{"compound": "ordered Ge₀.₇₅Sn₀.₂₅", "space_group": "P-4m2", "method": "PET-OMAD-S (machine-learned potential)", "elastic modulus C44 [GPa]": 36.06, "ν_H": 0.278, "H_V (empirical estimate) [GPa]": 4.314, "longitudinal sound velocity v_l (polycrystalline) [km/s]": 4.131, "S-wave velocity of the polycrystalline material [km/s]": 2.289, "elastic Debye temperature θ_D [K]": 257.5}
{"compound": "CrVO₄", "space_group": "Pmn2₁", "system": "same cell size and shape as CrNbO₄", "method": "r²SCAN", "magnetic moment [μB/atom]": 0.5}
{"compound": "LaOs₂Ga₂B", "space_group": "P4/mmm", "method": "r²SCAN", "magnetic moment [μB/atom]": 0.0}
{"compound": "HfPtSi", "space_group": "F-43m", "system": "biaxial ε_∥ = +1.5%, (111) plane", "method": "rSCAN", "total energy per atom referenced to zero strain [meV per atom]": 8.130, "direction-averaged in-plane stress σ_ip (positive for tension) [GPa]": 4.631}
{"compound": "Ba₃SnO", "space_group": "Imma", "method": "r2SCAN+rVV10", "cell volume per atom [Å³/atom]": 32, "observed": "Ba3SnO (Pm-3m): volume = 32.34 Å³/atom (diffraction)"}
{"compound": "W₃MoGeSi₇", "space_group": "I4mm", "method": "SevenNet-0 (machine-learned potential)", "cell volume per atom [Å³/atom]": 14}
{"compound": "NaCuCd", "space_group": "Imma", "method": "r²SCAN", "E_form [eV/atom]": 0.0}
{"compound": "SrHgSbH", "space_group": "P3m1", "method": "r²SCAN", "E_form [eV/atom]": -0.6}
{"compound": "sulvanite-type Cu₃TaS₄", "space_group": "P-43m", "method": "r2SCAN+rVV10", "E_form [eV/atom]": -0.7}
{"compound": "SiSe₂", "space_group": "Pna2₁", "method": "HSE", "calculated energy gap [eV]": 3.1, "observed": "SiSe2 (phase not stated): band gap = 2.4 eV"}
{"compound": "PdAs₂", "space_group": "Pa-3", "method": "r2SCAN, from the optical spectrum", "ω_p,intra [eV]": 2.04}
{"compound": "V₂BC", "space_group": "Cmcm", "method": "r²SCAN", "cell volume per atom [Å³/atom]": 9}
{"compound": "ReAlSi", "space_group": "I4mm", "system": "no spin", "method": "r²SCAN", "bulk elastic modulus [GPa]": 224}
{"compound": "ordered Sn₀.₂₅Ge₀.₇₅Te", "space_group": "C2/m", "system": "uniaxial strain ε = -1.6% along [001]", "method": "GGA-PBEsol", "remark": "doubtful: the gap is so narrow that the bands may be crossed or inverted", "calculated min. direct gap [eV]": 0.142}
{"compound": "cubic ZnTe", "system": "at 1 GPa", "method": "LAK", "harmonic mean of the directional hole effective masses [m_e]": 0.237, "observed": "ZnTe (zincblende, F-43m) at ambient pressure: hole mass = 0.6 m_e"}
{"compound": "ZrTi₂N₃", "space_group": "P-3m1", "method": "GGA-PBEsol", "E_form [eV/atom]": -1.9}
{"compound": "SrCaF4", "space_group": "P4/mmm", "system": "compare: mixture", "method": "RPBE", "volume V from the Hammer–Hansen–Nørskov functional (RPBE) [Å³/atom]": 16.19, "ΔE_f (RPBE) [eV/atom]": -3.787}
{"compound": "Na₈Sr₃MgNi₄F₂₄", "space_group": "P1", "system": "element: Na", "method": "r²SCAN", "E_hull after complete Na extraction [meV per atom]": 70}
{"compound": "Pt2BeAl2", "space_group": "P-3m1", "method": "r²SCAN", "volumetric mass density [g/cm^3]": 10.23, "E_hull (compound itself excluded from the hull) [meV per atom]": 55, "cohesive energy per atom [eV/atom]": 5.37, "Fermi-level density of states [per eV per atom]": 0.27}
{"compound": "Pt13Cu2Zn5", "space_group": "P4/mmm", "method": "r²SCAN", "E_form [eV/atom]": -0.4}
{"compound": "K2Mo3O10", "space_group": "C2/c", "method": "HSE", "calculated direct gap E_g^dir [eV]": 4.82}
{"compound": "Cr2SiB2", "space_group": "P63/mmc", "method": "r²SCAN", "maximum atomic magnetic moment μ_max [μB]": 1.39, "spontaneous magnetization [T]": 0.00, "unsigned degree of spin polarisation at E_F [%]": 0.0, "energy gain of the FM state over the most stable alternative spin configuration [meV per magnetic atom]": -79}
{"compound": "PdPtCd₂", "space_group": "P4/mmm", "method": "r²SCAN", "cell volume per atom [Å³/atom]": 17}
{"compound": "Cs₂Te", "space_group": "Fm-3m", "method": "r²SCAN", "E_hull (compound itself excluded from the hull) [meV per atom]": -167}
{"compound": "Zn(HCO₂)₂", "space_group": "P2₁/c", "method": "r²SCAN", "cell volume per atom [Å³/atom]": 10}
{"compound": "Ba₂Hg₁₇", "space_group": "R-3m", "system": "treated as non-magnetic", "method": "r²SCAN", "volumetric mass density [g/cm^3]": 11.49, "cohesive energy per atom [eV/atom]": 0.86, "Fermi-level density of states [per eV per atom]": 0.384}
{"compound": "CuTiS₂", "space_group": "Pnma", "system": "treated as non-magnetic", "method": "r²SCAN", "volumetric mass density [g/cm^3]": 4.51, "cohesive energy per atom [eV/atom]": 4.65, "Fermi-level density of states [per eV per atom]": 0.734}
{"compound": "NbBr3", "space_group": "Pmmn", "method": "HSE", "calculated direct gap E_g^dir [eV]": 1.03}
{"compound": "LiGdCu2F8", "space_group": "I422", "method": "r²SCAN", "volumetric mass density [g/cm^3]": 5.14, "E_hull (compound itself excluded from the hull) [meV per atom]": 34, "cohesive energy per atom [eV/atom]": 4.58}
{"compound": "CsTlI₄", "space_group": "I-4", "method": "r²SCAN", "volumetric mass density [g/cm^3]": 4.71, "E_hull (compound itself excluded from the hull) [meV per atom]": 19, "cohesive energy per atom [eV/atom]": 2.17}
{"compound": "PbThOS₂", "space_group": "P4/nmm", "method": "HSE", "calculated direct gap E_g^dir [eV]": 1.71}
{"compound": "CaHf(BO3)2", "space_group": "R-3", "system": "window: 770 1250", "method": "GGA-PBEsol", "position of the strongest infrared absorption line in the range 770 to 1250 cm⁻¹ [cm⁻¹]": 1206, "maximum IR mode intensity (770–1250 cm⁻¹) [km/mol per formula unit]": 6403, "total IR intensity per unit volume between 770 and 1250 cm⁻¹ [km/mol per Å³]": 58.02, "highest zone-centre vibrational wavenumber excluding the longitudinal-optical (LO) shift [cm⁻¹]": 1232}